DFT results

Li4Ca(BO3)2 in Pnnm, point defect V_O, site 4g at 0.07 0.65 0, in the growth that favours it most by r2SCAN with HSE06 band edges (remark: further charges may be stable) → formation energy with Fermi level at valence band top (charge +2) -4.84 eV, formation energy with Fermi level at valence band top (charge +1) -1.82 eV, formation energy with Fermi level at valence band top (charge 0) 1.55 eV
TiPdPt14 in P4/mmm by r2SCAN meta-GGA → mean interband ε2 from 800 to 2500 nm 74
BiCu2F6 in P-1 by r2SCAN+U → energy above hull 74 meV/atom, density 6.22 g/cm³, formation energy with spin-orbit coupling -1.966 eV/atom
Y2Mo2Si2C in C2/m by r2SCAN meta-GGA → formation energy -0.7 eV per atom
TiCu2Au3 in P4/mmm by r2SCAN meta-GGA → states at the Fermi level per eV per atom of its element (Ti 3d) 1.28, states at the Fermi level per eV per atom of its element (Cu 3d) 0.097, states at the Fermi level per eV per atom of its element (Au 5d) 0.10
LuPt2Ni in P4/mmm by MS2 → volume 15 Å³ per atom
La(CO3)F in P-62m by r2SCAN meta-GGA → mean longitudinal polar phonon 49 meV
NaLiZrWN4 in Pc by r2SCAN meta-GGA → formation energy -1.0 eV per atom
Nb2FeRu5B2 in P4/mbm by r2SCAN meta-GGA → electrons per atom (filled shells, B 2p) 2.5, band centre from the Fermi level (filled shells, B 2p) -4.52 eV
In in R-3m by r2SCAN meta-GGA → volume 27 Å³ per atom; vs lab value: In (I4/mmm): volume 25.49 Å³/atom (diffraction)
BeNaAgSiSe4 in I-4 by DFT (PBEsol) → elastic Debye temperature 199.9 K
amorphous Si39Bi33Pb28 oxide by r2SCAN+rVV10 (remark: a learned potential made the glass) → density 6.456 g/cm³, Young's modulus 46.0 GPa, mean coordination of the cations 4.65, mean bond length 2.127 Å, formation energy -2.08 eV/atom
MgCd3SeTe3 in P3m1 by HSE06 hybrid DFT → calculated band gap 1.4 eV
CsAu3Se2 in C2/m by PET-MAD-S 1.6 (machine-learned potential) → bulk modulus 13 GPa
Sc2Zn3Ga in Pmm2 by r2SCAN meta-GGA → electrons per atom (filled shells, Sc 3d) 2.1, band centre from the Fermi level (filled shells, Sc 3d) -1.69 eV, electrons per atom (filled shells, Zn 3d) 9.9, band centre from the Fermi level (filled shells, Zn 3d) -7.42 eV, electrons per atom (filled shells, Ga 4s) 1.3, band centre from the Fermi level (filled shells, Ga 4s) -6.78 eV
HfO2/crystalline CdTi interface, with 2 O/nm² at the interface by r2SCAN with HSE06 band edges (remark: a learned potential made the glass; doubtful) → hole barrier 4.311 eV
V9Cr3Ni4 in P4/mmm by PBEsol+DMFT at 600 K with a fixed double counting, paramagnetic → paramagnet's gap by DMFT 0.0 eV, mass enhancement by DMFT 1.42, electronic heat capacity coefficient γ by DMFT, per formula unit 110.8 mJ/(mol K²), largest instantaneous local moment along one axis by DMFT 2.06 μB, paramagnet's largest lasting local moment along one axis by DMFT 0.50 μB
wurtzite ZnO in P6_3mc, Ga_Zn-F_O complex by PBE0 → binding energy (positive if they attract) (F_O(+1) + Ga_Zn(+1) → F_O–Ga_Zn(+2)) -0.90 eV
ZnLa2 in C2/c by DFT (PBEsol) → calculated band gap 0.0 eV
Ba5Mg4Zn4 in I4/m by r2SCAN meta-GGA → volume 32 Å³ per atom
wurtzite-stannite Cu2MgSiS4, Mg 2p3/2 core level by HSE06 hybrid DFT → binding energy from the valence band top 49.97 eV
Sr3SiO in Imma by HSE06 + spin-orbit coupling → undoped conductivity over relaxation time (300 K) 1.4e-05 ×10¹⁸ per Ω m s, undoped conductivity over relaxation time (600 K) 0.014 ×10¹⁸ per Ω m s, undoped conductivity over relaxation time (900 K) 0.18 ×10¹⁸ per Ω m s
film of BaO (100) on LaN (100) by r2SCAN+rVV10 → work of separation 1.18 J/m², shortest distance across 2.60 Å, interface dipole -1.73 eV
Y2AcS4 in Cmcm by r2SCAN meta-GGA → field gradient Vzz (Y) -1.59 ×10²¹ V/m², field gradient's asymmetry (Y) 0.33, field gradient Vzz (Ac) 24.1 ×10²¹ V/m², field gradient's asymmetry (Ac) 0.76